Simulation summary

* HfZr2B2 (C2/m, No. 12): HSE12s V/N 16.9 Å³/atom
* ordered Sn0.25Ge1.75C (P3m1, No. 156): HSE V/N 15.9 Å³/atom
* PdNiPtSi2 (Pmc21), +1.2% biaxial strain in the (100) plane: HSE V/N 13.3 Å³/atom
* TbTmGeCl2 (P3m1): r2SCAN+rVV10 V/N 25.6 Å³/atom
* Cs2ZrBr5I (I4mm, No. 107), under biaxial strain of +0.8% in the (100) plane: GGA-PBEsol V/N 36.9 Å³/atom
* LiIn3 (Pnma, No. 62): r²SCAN V/N 25.0 Å³/atom
* CaUMo4O16 (P2/c, No. 13): r²SCAN V/N 14.3 Å³/atom [observed: volume 14.25 Å³/atom (diffraction)]
* Hf2Ni2AlSb (I-42d, No. 122): SevenNet-l3i5 (machine-learned potential) V/N 18.4 Å³/atom